Calculated properties

Measurements on CoTe2 (Pnnm) find a band gap of 0 eV (a metal, no gap) and a Sommerfeld coefficient of 12.45 mJ/(mol K²) (below 7 K, from the heat capacity, on a single crystal). r2SCAN+DMFT at 600 K with a fixed double counting, paramagnetic gives CoTe2 in P-3m1 (double counting: fixed, bands: r2scan, kelvin: 600) an Eg (DMFT, paramagnetic) of 0.0 eV, a m*/m_DFT from DMFT of 1.11, a Sommerfeld coefficient γ per formula unit from DMFT of 3.3 mJ/(mol K²), a largest long-lived local moment along one axis in paramagnetic DMFT of 0.04 μB and a largest DMFT instantaneous on-site magnetic moment (z component) of 1.29 μB. r2SCAN+rVV10 predicts that Y2GaTe in Cmcm has an energy above the hull (EAH) of 3 meV/atom, an energy of cohesion of 4.76 eV atom⁻¹, a DOS at the Fermi level of 0.59 per eV per atom, a band value of the electronic specific heat coefficient of 5.60 mJ/(mol K²), a density ρ of 5.94 g/cc and a DFT+SOC formation energy of -1.203 eV atom⁻¹. r2SCAN+U gives MnPtAsO6 in C2/c a heat capacity at constant volume (50 K) of 15.3 J/(mol K), a heat capacity at constant volume (100 K) of 51.3 J/(mol K), a heat capacity at constant volume (200 K) of 117.9 J/(mol K), a heat capacity at constant volume (298 K) of 160.2 J/(mol K), a heat capacity at constant volume (600 K) of 204.3 J/(mol K) and a heat capacity at constant volume (1000 K) of 216.9 J/(mol K). PBEsol+DMFT gives BaNi3Ag2 in P6/mmm (constrained to the BaPt3Ag2 lattice) a Sommerfeld constant of 54.858 mJ/(mol K²).